Simulation summary

zircon-type YPO4
functional: HSE06
formation energy: -3.2 eV/atom

Nb2Pt3 [Immm], (015) surface
functional: r2SCAN
electron work function: 4.7 eV

Rb2TeSe4 [C2/m, monoclinic]
functional: r²SCAN+rVV10
d_NN(Se–Se): 2.38 angstrom
d_NN(Te–Se): 2.84 angstrom
d_NN(Rb–Se): 3.47 angstrom

Sr2CaMgCu4As4 [C2/m, monoclinic]
functional: HSE06
remark: doubtful: it includes the strain energy of another functional's geometry
formation energy: -0.8 eV/atom

SrMgNiH4 [P2_13, cubic], self-trapped hole (STH)
functional: r2SCAN
polaron self-trapping energy: 0.25 eV
level position above the VBM: 0.62 eV
structural distortion energy ΔE_dist: 0.37 eV

RbPbVS4 [P2_1/m, monoclinic]
functional: r²SCAN + SOC
valence-band spin splitting Δ_v: 0.00 meV
valence-band spin-splitting constant: 0.00 eV Å
spin-splitting energy ΔE (CB): 0.00 meV
conduction-band spin-splitting constant α: 0.00 eV Å

NiRe2O8 [C2/m, monoclinic], (110) slab, top layer a half-occupied layer of O, then a half-occupied layer of O and Re
functional: r²SCAN+U+rVV10
empty surface state depth below E_C: 0.12 eV
direction-averaged surface stress (tensile positive): 0.0 N/m

BaLa2MgO5 [Immm, orthorhombic], negative charge carriers (e⁻)
functional: r²SCAN + SOC
max. power factor/τ (T = 300 K): 4.7 ×10¹⁰ W/(m K² s)
max. power factor/τ (T = 600 K): 15 ×10¹⁰ W/(m K² s)
max. power factor/τ (T = 900 K): 27 ×10¹⁰ W/(m K² s)

PrEuCuS3 [Pnma, orthorhombic]
functional: r2SCAN
remark: 4f levels left out
E_above_hull: 0.0 meV/atom
theoretical density: 5.82 g/cm3
net magnetic moment excluding Pr 4f moments: 0.00 μB per formula unit

SrSnO3/YGa0.25In0.75O3 on PbSnO3(001)
functional: a dielectric-dependent hybrid + SOC
remark: this method failed a lab check: barrier for electrons
CBO (second layer − the first layer): 1.36 eV

CoRhPt4Al6 [I4/mmm, tetragonal]
functional: HISS
volume: 14 Å^3/atom

Cs2RbAg3P2 [R-3m]
functional: derived from AMSET without the carriers' screening of phonons (r²SCAN's bands fitted to HSE06's, with spin-orbit coupling), and from the phonons' Boltzmann equation (r²SCAN+rVV10)
p-type zT_max at 600 K with κ_lat extrapolated from 300 K: 0.6

Mg4Pd3Sn8 [P-4m2]
functional: r2SCAN
per-atom electron population of the occupied Pd(4d) states: 9.5
occupied Pd 4d band center relative to the Fermi level: -3.54 eV
per-atom electron population of the occupied Sn(5s) states: 1.6
occupied Sn 5s band center relative to the Fermi level: -7.04 eV
per-atom electron population of the occupied Sn(5p) states: 2.8
occupied Sn 5p band center relative to the Fermi level: -2.91 eV

Ag2BiSbSe4 [Imma, orthorhombic], Ag_{Bi} defect
functional: HSE06
remark: further charges may be stable
(−1/0) acceptor level above the valence band: 0.00 eV
(−1/0) acceptor level below the conduction band: 0.66 eV
(−2/−1) double acceptor level above the valence band: 0.00 eV
(−2/−1) double acceptor level below the conduction band: 0.66 eV

Y4Sb3S [Cmmm, orthorhombic]
functional: r²SCAN+rVV10
CIE 1976 lightness: 66
CIELAB red-green coordinate a*: 0.00
CIE b*: 0.00
chroma C*: 0.00

D03 Fe3Ga
functional: rVV10
electronic DOS in a window of about ±0.4 eV centered on the Fermi energy: 1.032 states/eV per atom
spin polarisation near the Fermi level: -32.54 %
largest single-site spin moment (m_max): 2.377 Bohr magnetons
experimental value: ordered moment = 2.5 μB (for Fe)